We ran r2SCAN meta-GGA on CrVO4-type gallium phosphate and found that its optical dielectric constant is 3.09, its minimum optical phonon frequency at q = 0 is 115 1/cm and its highest Γ-point phonon frequency including LO–TO splitting is 1223 1/cm. Measurements on GaPO4 (P3121) find an electronic permittivity of 2.57 (optical). When KPb2SbTe4 (C2/m) is calculated with r2SCAN meta-GGA, the optical dielectric constant is 18.16. We ran r2SCAN meta-GGA on CsH₂F₃ (C2, no. 5) and found that its optical dielectric constant is 1.87, its minimum optical phonon frequency at q = 0 is 50 1/cm, its highest Γ-point phonon frequency including LO–TO splitting is 2691 1/cm and its average frequency ω_avg of the polar lattice vibrations is 87 1/cm. We ran r2SCAN meta-GGA on LiAl2Se3I (Cm) and found that its optical dielectric constant is 4.62.